Computed values

Crystal; Space group; System; experimental value; Functional; Result
I4 Li3 Na1; Pca21, #29; -; -; r2SCAN+rVV10; mean atomic volume 34.3 Å³/atom
S4 Sn1 Sr1 Zn1; Ama2, #40; -; -; DFT-r2SCAN; r2SCAN electronic dielectric constant 5.14
In8 La5 Sr3; Pm-3m, #221; -; -; r2SCAN+rVV10; heat of formation -0.59 eV/atom
C1 Ca1 N2; R-3m, #166; uniaxially strained by +4.5% along [0001], zero transverse strain; -; DFT-PBEsol; "elastic strain energy 18.51 meV/atom; uniaxial tensile stress (negative in compression) 9.261 GPa"
As1 Nb1 Ti1; I4/mmm, #139; -; -; DFT-r2SCAN; total magnetic moment per atom 0.00 Bohr magnetons per atom
Co2 Fe3 Y1; P6/mmm, #191; -; -; DFT-r2SCAN; "theoretical density 7.17 g/cm3; energy relative to the most stable decomposition products 72 meV/atom; cohesive energy E_c 4.68 eV/atom; density of states at the Fermi energy 0.55 per eV per atom"
Se6 Zn1; C2, #5; -; -; DFT-HSE06; theoretical direct gap E_g^dir 1.89 eV
Ag2InGe; P4/mmm; -; -; DFT-PBEsol; lowest q = 0 optical phonon frequency ν_opt (minus sign if imaginary) 62.96 cm-1
Ca1 Ru4 Si4 Y1; P4/mmm, #123; -; -; DFT-r2SCAN; "theoretical density 6.41 g/cm3; energy relative to the most stable decomposition products 8 meV/atom; cohesive energy E_c 5.88 eV/atom; density of states at the Fermi energy 0.49 per eV per atom"
Ce3 Pt3 Sb4; I-43d, #220; -; -; DFT-r2SCAN; "theoretical density 10.43 g/cm3; energy relative to the most stable decomposition products -10 meV/atom; cohesive energy E_c 5.09 eV/atom"
La1 O4 P1; I41/amd, #141; -; La1 O4 P1 (P21/c): band gap 8.7 eV; DD-r2SCANH with spin-orbit coupling; theoretical energy band gap 9.10 eV
Bi3 Cl2 I1 S1; C2/m, #12; -; -; r2SCAN+rVV10; "electron density-of-states effective mass 0.52 m₀; m*_e along the lightest axis 0.26 m₀; effective electron mass m_n* in the direction of largest mass 2.19 m₀; energy separation to the next conduction band at the CBM 0.33 eV; hole density-of-states effective mass 1.90 m₀; hole effective mass in the lightest direction 0.12 m₀"
Co2 Si2 Y1; I4/mmm, #139; -; -; r2SCAN, from the optical spectrum; plasma frequency ω_p of the free electrons 4.08 eV
Be2B; Fm-3m; on the lattice of Be2C; -; DFT-r2SCAN; "density of electronic states g(E) within roughly 0.2 eV on either side of the Fermi level 0.210 states/eV per atom; mean Fermi speed 10.77 10⁵ m/s"
Al1 Cr1 F6; Fm-3m, #225; -; -; r2SCAN+U+rVV10; "theoretical density 3.18 g/cm3; energy relative to the most stable decomposition products 41 meV/atom"
Ni1 Si1; Pmmn, #59; -; Ni1 Si1 (Pnma): formation enthalpy -89.6 kJ/mol (298 K); DFT-r2SCAN; heat of formation -0.41 eV/atom
Ga7 In2 Lu3 O18; Cm, #8; -; -; DFT-r2SCAN; theoretical density 6.87 g/cm3
P1 S1 Sc1(001) slab; Cmce, #64; -; -; DFT-r2SCAN; γ_surf 0.37 J m-2
antiperovskite Y3InC; -; -; -; r2SCAN+rVV10; heat of formation -0.70 eV/atom
Ba3 Cd2 Zn1; P-3m1, #164; -; -; DFT (LDA); "density of electronic states g(E) within roughly 0.4 eV on either side of the Fermi level 0.793 states/eV per atom; shear modulus (VRH average) 16.35 GPa; VRH-averaged elastic modulus E 41.13 GPa; maximum phonon frequency at Γ (simulation cell) 100.6 cm-1; ΔH_mix relative to BaCd (Pm-3m) and BaZn (Pm-3m) 5.734 meV/atom; ν (Hill average) 0.258"
K1 Na2 P1; P63/mmc, #194; -; -; DFT-HSE06; theoretical energy band gap 0.76 eV
Cu1 In8 Zr2; P4/mmm, #123; spin polarization neglected; -; DFT-r2SCAN; "theoretical density 7.99 g/cm3; cohesive energy E_c 3.33 eV/atom; density of states at the Fermi energy 0.267 per eV per atom"
alpha-Li2O; -; -; band gap 8.0 eV; WC; theoretical energy band gap 4.80 eV
SrC2-I; -; [110] axis strained uniaxially by +2%; -; PBE0@PBE; theoretical lowest direct bandgap 4.509 eV
Hf1 S1 Te1; P3m1, #156; 2D sheet, 1L; -; PBE+D3(BJ); cleavage energy 0.43 J m-2
O5 Sr3; Immm, #71; -; -; DFT-r2SCAN; mean atomic volume 15.1 Å³/atom
face-centered cubic Th; -; spin polarization neglected; "Th (Fm-3m): cohesive energy 137.5 kcal/mol, or 5.963 eV per atom (enthalpy of sublimation); Th (α, face-centred cubic, Fm-3m): density 11.72 g/cm³ (298 K)"; DFT-r2SCAN; "theoretical density 12.04 g/cm3; cohesive energy E_c 5.94 eV/atom; density of states at the Fermi energy 1.16 per eV per atom"
Bi2 Mn1 Te4; -; 2D sheet, bilayer, 180° twist, Te on top of Bi; -; PET-OMat-S+D3(BJ) (machine-learned potential); interlayer binding energy E_b of the two sheets 0.373 J m-2
fluorite-type NiSi2; -; at 6 GPa; -; DFT-PBE; lowest q = 0 optical phonon frequency ν_opt (minus sign if imaginary) 324.2 cm-1
Co3 H1 O6; Pmn21, #31; -; -; DFT-r2SCAN; total magnetic moment per atom 0.20 Bohr magnetons per atom
V1 Zr1; Pm-3m, #221; -; -; DFT (LDA); "density of electronic states g(E) within roughly 0.4 eV on either side of the Fermi level 2.015 states/eV per atom; spin polarisation near the Fermi level -2.07 %; maximum spin magnetic moment on a single atom 0.623 μ_B"
2H-SnS2; P-3m1; +1.6% biaxial strain in the (0001) plane; -; PBE+D3; "elastic strain energy 4.769 meV/atom; mean in-plane stress σ_∥ (positive = tensile) 2.005 GPa"